SrSc4Cu5 in P4/mmm / DFT-r2SCAN / shear modulus 35.5 GPa / modulus of elasticity in tension 92.4 GPa / Poisson's ratio 0.30 / mass per unit volume 5.28 g cm⁻³ / hydrostatic bulk modulus 77.1 GPa / universal elastic anisotropy (A_U) 0.13
barium carbide in I4/mcm, No. 140 / DFT-r2SCAN / r2SCAN-calculated ε_inf 4.13
AgBrCl6 in P-1, No. 2 / r2SCAN+rVV10 / Ag 4d orbital occupancy per atom 9.8 / normalized first moment of the occupied Ag 4d projected density of states about the VBM -2.24 eV / Br 4p orbital occupancy per atom 4.3 / Cl 3p orbital occupancy per atom 5.2 / normalized first moment of the occupied Cl 3p projected density of states about the VBM -2.46 eV
Ti2RhSr3O9 in P-3m1, No. 164 / DFT-r2SCAN / nearest-neighbour bond length d(Ti–O) 1.94 Å / nearest-neighbour bond length d(Rh–O) 1.97 Å / nearest-neighbour bond length d(Sr–O) 2.76 Å
CaZrAs2O8 in I-4m2, No. 119, at 300 K / DFT-r2SCAN / κ_lat (a axis) 7.7 W/(m K) / b-axis lattice thermal conductivity 7.7 W/(m K) / κ_L along c 12 W/(m K)
F-43m ThNiSn(110) on P-4m2 InGaP2(112) [zincblende (110)] / r2SCAN+rVV10 with HSE06 band edges / valence band offset of ThNiSn with respect to InGaP2 0.61 eV / conduction band offset of ThNiSn with respect to InGaP2 -0.93 eV
c-BN(001)–Ca2N interface / DFT-r2SCAN / interfacial energy γ 2.96 J/m2
Ba2La(CO3)3F in P21/m / DFT-r2SCAN / volume 13.7 Å³ per atom [measured: volume 13.68 Å³/atom (diffraction)]
3C-SiC(001)–NiSb2 interface / r2SCAN with HSE06 band edges (remark: this method failed its lab check) / electron injection barrier 0.35 eV / hole injection barrier 1.87 eV
Pd5SnSi in P4/mmm / DFT-r2SCAN / a-axis resistivity at 300 K 14 μΩ-cm / c-axis resistivity at 300 K 11 μΩ-cm
Cr2DyGe2 in I4/mmm, No. 139 / DFT-r2SCAN / smallest germanium–germanium separation d_min 2.47 Å / nearest-neighbour bond length d(Cr–Ge) 2.53 Å / nearest-neighbour bond length d(Dy–Ge) 3.11 Å
SnSb2Te4 in R-3m / r2SCAN+rVV10 / highest lattice vibrational frequency 166 cm⁻¹ / average phonon wavenumber 85 cm⁻¹ / Debye temperature from the first moment of the phonon density of states 163 K / largest gap in the phonon spectrum 0 cm⁻¹ / zero-point energy (ZPE) 15.8 meV per atom / c_v at 298 K 0.197 J g⁻¹ K⁻¹
Ga2InAu2(10-11) surface in P63/mmc, No. 194, outermost layer Ga, subsurface InGa / DFT-r2SCAN / γ_surf 0.89 J/m2
InAl5P3Sb3 in P3m1 / DFT-HSE06 / computed max. energy gap near E_F 0.271 eV / computed ε(lowest unoccupied) − ε(highest occupied) 0.271 eV
AuAgTi in I4mm, No. 107 / DFT-r2SCAN / volume 16.9 Å³ per atom
Ni4MnGe6 in I-42m, No. 121 / DFT-PBEsol / bulk elastic modulus 125 GPa
WRb4S5 in P21/m, No. 11, start: HSE06 / GW (G₀W₀@HSE06) / computed band gap 2.49 eV
TaV2Al in P4/mmm / DFT-r2SCAN / ratio of absorption cross-section to particle volume for a small sphere suspended in water at wavelengths of 400 to 700 nm 10 μm²/μm³ / ratio of absorption cross-section to particle volume for a small sphere suspended in water at wavelengths of 700 to 1350 nm 3.3 μm²/μm³
TiZn6O8 in Fm-3m, No. 225 / SevenNet-l3i5 (machine-learned potential) / wavenumber of the lowest-lying optical phonon at the Brillouin zone centre (negative if imaginary) 39.18 cm⁻¹
wurtzite zinc oxide, Ga–vacancy complex (Ga_{Zn}–V_{O}) / DFT-HSE06 / binding energy E_b for (Ga_{Zn}-V_{O})^3+ formed from Ga_{Zn}^1+ + V_{O}^2+ (positive = bound) -1.14 eV / binding energy E_b for (Ga_{Zn}-V_{O})^1+ formed from Ga_{Zn}^1+ + V_{O}^0 (positive = bound) -0.41 eV
tristrontium magnesium disilicate in C2/c, No. 15, at 600 K / DFT-r2SCAN / median mean free path of heat carriers 1.3 nm / median phonon group velocity (heat-carrying modes) 2.4 km s⁻¹ / median relaxation time of heat-carrying phonons 0.68 ps
Mg2SnSiP4 in I-4, Pr on Mg's site, site 2c at 0 0.5 0.25 / r2SCAN with HSE06 band edges / 0–0 transition energy for hole capture starting from charge state 0 2.10 eV / Franck–Condon relaxation energy on hole trapping by the 0 charge state 0.10 eV / PL peak position for radiative hole capture by the 0 charge state 2.00 eV / emission bandwidth at 300 K for hole capture by a center of charge 0 0.17 eV
NiZrSb in P-6m2, No. 187 / DFT-r2SCAN / reflectivity at 450 nm 41 % / reflectivity at 550 nm 48 % / reflectivity at 633 nm 46 % / reflectivity at 650 nm 45 %
V4O5F7 in P1 / r2SCAN+U / largest on-site spin moment (sphere-integrated) 0.78 Bohr magnetons
InSbO3 in R-3 / r2SCAN+rVV10 / Sb 5p orbital occupancy per atom 1.6 / normalized first moment of the occupied Sb 5p projected density of states about the VBM -3.06 eV / O 2p orbital occupancy per atom 5.0 / normalized first moment of the occupied O 2p projected density of states about the VBM -2.64 eV
Mo2ThSi2C in P4/mmm, No. 123 / DFT-r2SCAN / imaginary part of the interband dielectric function at 0.5 eV 55 / imaginary part of the interband dielectric function at 0.75 eV 38 / imaginary part of the interband dielectric function at 1 eV 30 / imaginary part of the interband dielectric function at 1.25 eV 23 / imaginary part of the interband dielectric function at 1.5 eV 30 / imaginary part of the interband dielectric function at 2 eV 22
HgTlAsS3 in Cmce, No. 64, at 300 K / r2SCAN+rVV10 / median mean free path of heat carriers 11 nm / median phonon group velocity (heat-carrying modes) 1.1 km s⁻¹ / median relaxation time of heat-carrying phonons 8.9 ps
Hg2Ge2P3As in C2 / revPBE0 / volume 23.3 Å³ per atom
Y6TeO12 in R-3, Te on Y's site, in the growth that favours it most / r2SCAN with HSE06 band edges (remark: further charges may be stable) / defect formation energy at the valence band maximum (q = +3) -4.93 eV / defect formation energy at the valence band maximum (q = +2) -3.47 eV / defect formation energy at the valence band maximum (q = +1) -1.98 eV
Pd12MnTi3 in P4/mmm, No. 123 / DFT-r2SCAN / ΔH_f -0.60 eV per atom
Cr2Cs3Cl7 in I4/mmm, No. 139 / r2SCAN+U+rVV10 / volume magnetization μ_0M 0.28 T / spin polarization at the Fermi level 100 %
AgGeTe3 in Cc / r2SCAN+rVV10 / mean Bader basin volume V_Bader of Ag 24.6 Å3 / mean Bader basin volume V_Bader of Ge 19.9 Å3 / mean Bader basin volume V_Bader of Te 36.5 Å3